DFT results

hybrid DFT (HSE06) predicts that trigonal PbMnPtO$_6$ (P$\bar{3}$1c) has a calculated minimum direct energy gap of 1.16 eV and a calculated band gap in the presence of spin-orbit coupling of 1.06 eV.

r²SCAN+rVV10 gives monoclinic CsK(SH)$_2$ (Pm) a volume of 27 Å3/atom.

hybrid DFT (HSE06) predicts that ZnO2 (Pa-3) (+3% uniaxial strain along [110]) has a calculated energy gap of 4.3 eV. Experiment gives ZnO2 (Pa-3) a band gap of 4.5 eV (nanostructure, optical measurement).

DFT (r2SCAN) gives rhombohedral Ca$_2$Rh$_3$P (R$\bar{3}$m) a ρ(300 K) for 8 nm × 8 nm wire (r2SCAN, SOC-corrected where applicable) of 46.3 μΩ cm, a τ$_{Drude}$ (300 K, r2SCAN, SOC-corrected where applicable) of 7.8 fs, an electrical resistivity due to phonon scattering at 77 K in the Ziman approximation, using r2SCAN with any correction for spin-orbit interaction of 5.99 μΩ cm, a r2SCAN plasma energy including any spin-orbit correction of 4.14 eV, a phonon-limited temperature coefficient of resistivity α (300 K) of 0.360 % per K and a ρ$_{max}$/ρ$_{min}$ over directions (r2SCAN, SOC-corrected where applicable) of 1.09.

HSE06+D3 gives orthorhombic RbAgCdTe$_2$ (Pnma) a volume of 30 Å3/atom.

hybrid DFT (HSE06) gives O vacancy in GeAs2O4 (P21/c) (site 4e at 0.46 0.11 0.75) (remark: further charges may be stable) a (0/+2) thermodynamic transition level above the valence band edge of 1.05 eV and a (0/+2) thermodynamic transition level below the conduction band edge of 2.93 eV.

PBEsol+DMFT gives triclinic BaCrP$_2$O$_7$ (P$\bar{1}$) a largest persistent d-electron local moment in the paramagnet of 3.926 Bohr magnetons and a max. d-shell μ$_{inst}$ of 3.969 Bohr magnetons.

DFT (r2SCAN) predicts that NaGaSn2F8 (P-1) has a distance between the nearest gallium and fluorine atoms of 1.86 angstrom, a distance between the nearest tin and fluorine atoms of 2.11 angstrom and a distance between the nearest sodium and fluorine atoms of 2.27 angstrom.

hybrid DFT (HSE06) gives monoclinic PtP$_2$S$_6$ (C2) an ε$_∞$ of 7.41, a real part of the refractive index of 2.72, a birefringence δ of 0.754, a reflectivity below the band gap of 0.214 and an electronic polarisability of 30.3 Å³ per formula unit.

r²SCAN+D3(BJ) gives tetragonal Mg$_2$AlO$_4$ (I4/mmm) a density of states within about 0.2 eV of the Fermi energy of 0.555 states/eV per atom.

DFT (r2SCAN) predicts that tetragonal Fe$_2$Ge$_3$ (P$\bar{4}$c2) has a distance between the nearest iron and germanium atoms of 2.32 angstrom.

r²SCAN+U gives monoclinic Cs$_8$Fe$_2$O$_7$ (P2$_1$/c) a m$_e$* at 7° from the ab-plane normal of 0.48 m_e, an electron effective mass along a direction 7° from [100] of 0.53 m_e and an electron effective mass m$_e$* along the b direction of 0.60 m_e.

PET-OMat-S (machine-learned potential) gives RhIrCu6 (P4/mmm) a K$_0$ of 172 GPa.

DFT (r2SCAN) predicts that orthorhombic Ba$_3$Dy$_2$P$_4$S$_{16}$ (Pbcn) has a lattice parameter a of 19.277 angstrom, a unit-cell edge length b of 10.345 angstrom and a lattice constant c of 12.702 angstrom. In experiments on Ba3Dy2P4S16 (Pbcn), a = 19.112, b = 10.265, c = 12.602 Å (293 K, diffraction, on the paper's own axes).

PET-OMat-S (machine-learned potential) predicts that hexagonal FeGe (P6/mmm) (uniaxial [1$\bar{1}$00] strain of -2.4%) has an E$_{strained}$ − E$_{unstrained}$ of 5.477 meV/atom and a uniaxial tensile stress (negative in compression) of -5.030 GPa.

hybrid DFT (HSE06) gives rhombohedral K$_2$GaNpCl$_6$ (R3) a calculated minimum direct energy gap of 3.70 eV.

DFT (r2SCAN) predicts that CaNi2Si (R-3m) has a formation enthalpy of -0.5 eV per atom.

r²SCAN+rVV10 gives hexagonal CrMoSe$_4$ (P$\bar{6}$m2) a Cr 3d projected DOS at the Fermi level (states/eV per Cr atom) of 0.26, a Mo 4d projected DOS at the Fermi level (states/eV per Mo atom) of 0.071 and a Se 4p projected DOS at the Fermi level (states/eV per Se atom) of 0.068.

r²SCAN+rVV10 gives GaGeAsSe (R3m) a mass per unit volume of 5.03 g/cc and an E$_{coh}$ of 3.57 eV per atom.

DFT (r2SCAN) gives tetragonal Er$_4$Co$_3$Ga$_{16}$ (P4/mmm) a volume of 17 Å3/atom.

DFT (r2SCAN) predicts that Ca2Ir2Sn3 (C2/m) has an ε$_1$ at 633 nm of 3.9 and an imaginary dielectric function ε$_2$(633 nm) of 15.

DFT (r2SCAN) gives tetragonal K$_2$PbP$_4$O$_{12}$ (I$\bar{4}$) a position of the strongest infrared absorption band of 954 1/cm, an integrated intensity of the strongest infrared absorption band of 3764 km/mol, a total IR intensity of 12483 km/mol and a max. polar LO freq. of 1314 1/cm.

DFT (r2SCAN) gives monoclinic Y$_2$NiPd (P2$_1$/m) (remark: metallic, and in good metals electrons carry most of the heat) a K/G of 3.45, a longitudinal wave velocity of 4.16 km/s, a S-wave velocity V$_S$ of 1.90 km/s, a Debye-averaged speed of sound of 2.14 km/s, a T$_D$ of 231 K and a minimum phonon thermal conductivity of 0.58 W/m·K.

r²SCAN with HSE06 band edges gives an O vacancy defect in monoclinic Al$_4$TiO$_8$ (C2/m) (on the 4i (0.36, 0, 0.54) site) (remark: further charges may be stable) a zero-phonon line for hole capture in charge state +1 of 3.20 eV, a Franck–Condon shift for hole capture at charge +1 of 0.85 eV, a mean phonon energy E$_{ph}$ for capture of a hole by the +1 charge state of 87 meV, a S (Huang–Rhys, lower bound) for h⁺ capture at q = +1 of 9.8, a classical barrier ΔE$_b$ for non-radiative hole capture in the +1 charge state of 1.62 eV and a free-to-bound emission peak (radiative hole capture, initial q = +1) of 2.34 eV.